PBEsol predicts that SrMg2As2 (#164) has a frequency of the lowest Γ-point optical mode (negative values denote imaginary frequencies) of 106.4 cm^-1, a linear CTE α_avg (300 K) of 13.18 ppm/K, a linear thermal expansion coefficient perpendicular to the c axis at 300 K of 11.59 ppm/K, a c-axis coefficient of thermal expansion (CTE) at 300 K of 16.37 ppm/K, a Grüneisen parameter at 300 K of 1.274 and a Cp at 300 K of 118.65 J/(mol K). PET-OMat, harmonic (on a structure that the potential relaxed and DFT didn't) gives Bi4Ni5S4 (Fmm2) an upper-to-lower edge frequency ratio of the lowest phonon band gap (machine-learning potential, 1 if no gap) of 1.38, a zero-point vibrational energy (ZPVE) from a machine-learning interatomic potential of 28.6 meV atom⁻¹, a harmonic lattice entropy at 298 K from ML force field phonons of 520 J/(mol K) and a constant-volume heat capacity CV at 298 K (MLIP, harmonic approximation) of 304 J/(mol K). PBE predicts that AlB2-type TiB2 has a linear CTE α_avg (300 K) of 4.956 ppm/K, a Grüneisen parameter at 300 K of 1.310, a Cp at 300 K of 44.55 J/(mol K) and an entropy (298.15 K) of 27.969 J/(mol K). Experiment gives it a linear thermal expansion coefficient of 7.5 10⁻⁶/K (polycrystal, 298 to 1273 K), a heat capacity of 10.58 cal/(mol K) (298 K) and a standard entropy of 28.49 J/(mol K) (AlB2 type, 298 K). PET-OMAD-S (machine-learned potential) gives GaP a linear CTE α_avg (300 K) of 4.802 ppm/K, a Grüneisen parameter at 300 K of 0.625, a Cp at 300 K of 44.02 J/(mol K) and an entropy (298.15 K) of 54.30 J/(mol K). Experiment gives it a linear thermal expansion coefficient of 4.65 10⁻⁶/K (300 K), a Grüneisen parameter of 0.76 (high-temperature value, thermal expansion), a heat capacity of 44.11 J/(mol K) (298.15 K) and a standard entropy of 54.89 J/(mol K) (zincblende, 298 K). PBEsol+DMFT at 600 K, paramagnetic predicts that K2NiF4-type Sr2MoO4 has a DMFT mass enhancement of 2.2, a Sommerfeld constant per formula unit calculated within DMFT of 15.1 mJ/(mol K²), a max. local √⟨m_z²⟩ (DMFT) of 1.89 μ_B, a largest dynamically screened local magnetic moment along a single axis in the paramagnetic phase (DMFT) of 1.0 μ_B and an Eg (DMFT, paramagnetic) of 0.0 eV. Experimentally, it has a Sommerfeld coefficient of 11.97 mJ/(mol K²) (below 10 K, by heat-pulse calorimetry, on a polycrystal) and a band gap of 0 eV (a metal, no gap). PBEsol, harmonic gives Co2P (#225) a top-to-bottom frequency ratio of the lowest-lying gap in the PBEsol phonon spectrum (1 when there is no gap) of 1.3, a ZPE (PBEsol) of 53.9 meV atom⁻¹ and a PBEsol vibrational entropy S_vib at 298 K of 61.8 J/(mol K). As measured, Co2P (rhomb, Pnma) has a standard entropy of 77.4 J/(mol K) (298 K). PET-OMAD-S (machine-learned potential) gives gamma''-NbNi3 a frequency of the lowest Γ-point optical mode (negative values denote imaginary frequencies) of 182.2 cm^-1, a linear CTE α_avg (300 K) of 10.67 ppm/K, a linear thermal expansion coefficient perpendicular to the c axis at 300 K of 6.585 ppm/K, a c-axis coefficient of thermal expansion (CTE) at 300 K of 18.85 ppm/K, a Grüneisen parameter at 300 K of 2.095 and a Cp at 300 K of 94.56 J/(mol K). PBEsol, quasi-harmonic to first order, at constant pressure predicts that CaPb3Te4 (#221) has a PBEsol specific heat at constant pressure at 300 K of 201.6 J/(mol K). a learned potential, harmonic, at constant volume, on a structure that the potential relaxed and DFT didn't predicts that NaSr3SbO6 (R-3c) (element: Sb) has a constant-volume heat capacity CV at 298 K (MLIP, harmonic approximation) of 224 J/(mol K). PBEsol predicts that Al2NP (#166) has a frequency of the lowest Γ-point optical mode (negative values denote imaginary frequencies) of 223.9 cm^-1, a linear CTE α_avg (300 K) of 15.64 ppm/K, a linear thermal expansion coefficient perpendicular to the c axis at 300 K of 19.31 ppm/K, a c-axis coefficient of thermal expansion (CTE) at 300 K of 8.309 ppm/K, a Grüneisen parameter at 300 K of 2.362 and a Cp at 300 K of 86.64 J/(mol K). PBEsol predicts that PtK2 (#225) has a frequency of the lowest Γ-point optical mode (negative values denote imaginary frequencies) of 93.15 cm^-1, a linear CTE α_avg (300 K) of 27.89 ppm/K, a Grüneisen parameter at 300 K of 1.211, a Cp at 300 K of 75.87 J/(mol K) and an entropy (298.15 K) of 149.67 J/(mol K). r2SCAN+rVV10, harmonic, at constant volume gives ThN2H2 (#11) a harmonic vibrational heat capacity at 298 K calculated with r2SCAN of 78.5 J/(mol K).